Calculated properties

At the r2SCAN level, the (10-2) surface of Tl2HfTe3 [P21/m] shows a surface energy of 0.14 J/m².

According to r2SCAN+D3(BJ), t-elemental selenium (remark: without LO-TO splitting) has a top optical phonon of 234 cm⁻¹. When Se (P3121) is measured, the highest zone-centre phonon is 233 cm⁻¹ (trigonal, vibrational spectroscopy).

According to r2SCAN, Ca2FeAlPO3 [P4/nmm] has a net moment of 0.00 μB per atom.

According to HSE06, Na4Mn2Sc3RhO10 [P-3m1] has a computed band gap of 0.00 eV.

According to r2SCAN, Sr2CaPd7B2 [R-3m, rhombohedral] has a reflectance (450 nm) of 48 %, a reflectance (550 nm) of 51 %, a reflectance (633 nm) of 54 % and a reflectance (650 nm) of 54 %.

At the r2SCAN+SOC level, LiSbS2 [C2/c, monoclinic] (remark: The undoped crystal's own electrons and holes change the coefficient by 10 μV/K or more up to 10¹⁸ per cm³ at 600 K and up to 10¹⁹ at 900 K, and the second set's often at heavier doping and lower temperature too. Those values hang on the gap, and on giving electrons and holes the same relaxation time. r2SCAN usually makes a gap too narrow. HSE06 gives these bands a gap of 0.92 eV) shows a undoped Seebeck coefficient (third, 300 K) of 806 μV/K, a undoped Seebeck coefficient (third, 600 K) of 465 μV/K and a undoped Seebeck coefficient (third, 900 K) of 343 μV/K.

According to r2SCAN, Hf2Ni3Cu2 [C2/m, monoclinic] has a states at Fermi level with spin-orbit coupling of 0.70 per eV per atom and a cohesive energy with spin-orbit coupling of 5.10 eV/atom.

According to r2SCAN+rVV10, Ga2Sn3Cl8 [C2/m] has an energy above hull of 131 meV/atom, a cohesive energy of 3.09 eV/atom, a density of 3.34 g/cm³ and a formation energy with spin-orbit coupling of -1.006 eV/atom.

According to r2SCAN+rVV10, niobium(IV) telluride [P6_3/mmc, hexagonal] has a field gradient Vzz (Nb) of -7.93 ×10²¹ V/m², a field gradient's asymmetry (Nb) of 0.00, a quadrupole coupling size (Nb) of 61.3 MHz, a highest NQR line (Nb) of 10.2 MHz, a field gradient Vzz (Te) of -11.3 ×10²¹ V/m² and a field gradient's asymmetry (Te) of 0.00.

According to PBEsol+DMFT, Fe5Co2Pt [R3m, rhombohedral] ((0001) in-plane biaxial strain of +1.5%) has a largest lasting moment of a d shell in the paramagnet of 2.340 μB and a largest instantaneous moment of a d shell of 2.633 μB.

At the r2SCAN level, neutral V_{B} in β-iron monoboride [Pnma, orthorhombic] (B-rich) shows a unrelaxed formation energy of 1.01 eV and a change of net moment of 0.1 μB.

According to r2SCAN, Rb3Nb2AsSe11 [Cc, monoclinic] has a r2SCAN gap without the coupling of 1.44 eV.

According to r2SCAN+rVV10, AuRhF6 [C2/m] has a density of 6.75 g/cm³.

At the PBEsol level, RbGdIn2I6 [R3] shows a density of 4.486 g/cm³, a mean distance to the nearest neighbour of 3.152 Å, a lattice constant a of 8.480 Å, a lattice constant c of 22.00 Å and a mean distance from the Gd site to its 6 nearest neighbours of 3.039 Å.

According to r2SCAN+rVV10, AgTe2 [Pa-3, cubic] has a states at the Fermi level per eV per atom of its element (Ag 4d) of 0.24, a states at the Fermi level per eV per atom of its element (Te 5s) of 0.010 and a states at the Fermi level per eV per atom of its element (Te 5p) of 0.72.

At the r2SCAN+rVV10 level, a SiS2(010)/CuInTe2(001) stack shows a work of separation of 0.10 J/m², a shortest distance across of 3.53 Å and an interface dipole of -0.04 eV.

According to r2SCAN, CuSiP2 [I-42d, tetragonal] has a field gradient Vzz (Cu) of 0.33 ×10²¹ V/m², a field gradient's asymmetry (Cu) of 0.00, a quadrupole coupling size (Cu) of 1.77 MHz, a highest NQR line (Cu) of 0.886 MHz, a field gradient Vzz (Si) of 0.07 ×10²¹ V/m² and a field gradient's asymmetry (Si) of 0.00.

According to HSE06, N_{O} in Au3ScO6 [P-1, triclinic] (2i Wyckoff site with reduced coordinates (0.32, 0.65, 0.67)) has a transition level above valence band (0/-1) of 2.17 eV and a transition level below conduction band (0/-1) of 0.37 eV.

At the r2SCAN level, Zr4O5N2 [I4cm, tetragonal] shows a distance to the next valence band of 0.00 eV.

According to r2SCAN, Ir2Cu3Zn4 [C2/m, monoclinic] has a states at the Fermi level of 0.33 per eV per atom.

According to GFN1-xTB (tight binding), W3MoS3Se5 [P3m1, trigonal] (at a pressure of 4.5 GPa) has a lowest optical phonon at the zone centre (negative if imaginary) of 23.55 cm⁻¹.

At the PBEsol level, ZnRe3N6 [P6_3/mcm, hexagonal] shows a shear modulus of 66 GPa and a Young's modulus of 177 GPa.

At the r2SCAN+SOC level, n-type conduction in Cs2LiNbS4 [P-1, triclinic] shows a Seebeck coefficient at 900 K (doping 1e+18 per cm³) of -762 μV/K, a Seebeck coefficient at 900 K (doping 1e+19 per cm³) of -564 μV/K, a Seebeck coefficient at 900 K (doping 1e+20 per cm³) of -366 μV/K and a Seebeck coefficient at 900 K (doping 1e+21 per cm³) of -173 μV/K.

According to r2SCAN+rVV10, ReCl6 [R-3] has an electrons per atom (filled shells, Re 5d) of 4.7, a band centre from the Fermi level (filled shells, Re 5d) of -4.58 eV, an electrons per atom (filled shells, Cl 3p) of 5.2 and a band centre from the Fermi level (filled shells, Cl 3p) of -2.89 eV.